Task: estimate the HSE06 result for ordered PdTe1.6Se0.4 (Cm).
Answer: calculated band gap 0.00 eV

Task: estimate the HSE06+D3(BJ) result for cubic CsSnCl3 (Pm-3m).
Answer: calculated band gap 1.37 eV
As measured, it has a band gap of 2.83 eV (cubic perovskite, powder, 300 K, UV-visible diffuse reflectance).

Q: What does PBE0 give for SrCaYAgSe4 (P2/m) (biaxially strained by +0.8% in the (001) plane)?
A: The calculated band gap is 2.56 eV.

Q: What does HSE06 give for Eu5O4(SeO3)2Br3 (C2/m)?
A: The calculated band gap is 2.23 eV.

Q: What does LDA give for MnCoPtNi (Pmmm)?
A: The calculated band gap is 0.00 eV.

Q: What does AM05 give for the (110) face of Heusler MnCu2In (6.5-Å-thick slab)?
A: The calculated band gap is 0.00 eV.

Q: What does r2SCAN+SOC give for In2Ga3P3As2 (R3m) (biaxially strained by +0.5% in the (11-20) plane)?
A: The calculated band gap is 0.42 eV.

Q: What does WC give for NiGa2 (P4/mmm)?
A: The calculated band gap is 0.00 eV.

Q: What does r²SCAN give for Sr2Sb2O4BrCl (P-1) (superlattice period 2 + 2)?
A: The calculated band gap is 3.74 eV.

Task: estimate the r²SCAN result for LaRh3PtB (P6/mmm).
Answer: calculated band gap 0.00 eV

Q: What does mTASK give for BaInSnH (P3m1)?
A: The calculated band gap is 0.81 eV.

Q: What does r2SCAN+rVV10 give for SrSn2Se3 (Immm)?
A: The calculated band gap is 0.70 eV.